Values from experiment

- YCuSeO (P4/nmm, 8 atoms per cell): cell volume V (measured) 131.7 Å³
- Ba2H3NO6 (P-62m, Z = 1, single crystal, single-crystal X-ray diffraction): cell volume V (measured) 157.1 Å³
- ErSi2Ni2 (I4/mmm, Z = 2, 295 K, diffraction): cell volume V (measured) 148.4 Å³
- In4Bi2S9 (P21/m, 30 atoms per cell, diffraction): cell volume V (measured) 701.9 Å³
- DyAsRuO (Pmmn, Z = 2, 12 K, diffraction): cell volume V (measured) 129 Å³
- Zr3SnC2 (P63/mmc, Z = 2, polycrystal): cell volume V (measured) 194.2 Å³
- Ba2Cu5F14 (C2/c, 84 atoms per cell, diffraction): cell volume V (measured) 1111 Å³
- CrB (Cmcm, Z = 4, diffraction): cell volume V (measured) 68.4 Å³
- H11C5NO (P21/c, 72 atoms per cell, 150 K, diffraction): cell volume V (measured) 614 Å³
- NiF2 (rutile, P42/mnm, Z = 2): cell volume V (measured) 66.66 Å³
- ZnSe (B3, F-43m, Z = 4): cell volume V (measured) 181.6 Å³
- BaCoP2O7 (P-1, Z = 2, diffraction): cell volume V (measured) 280.1 Å³
- C2H5ON2 (C2/c, 80 atoms per cell, 296 K, diffraction): cell volume V (measured) 766.2 Å³
- KB6H6 (Fm-3, Z = 8, diffraction): cell volume V (measured) 1201 Å³
- Na3AuS2 (R-3c, hexagonal axes, 36 atoms per cell, diffraction): cell volume V (measured) 839 Å³
- BaSm2S4 (Pnma, 28 atoms per cell, diffraction): cell volume V (measured) 743.5 Å³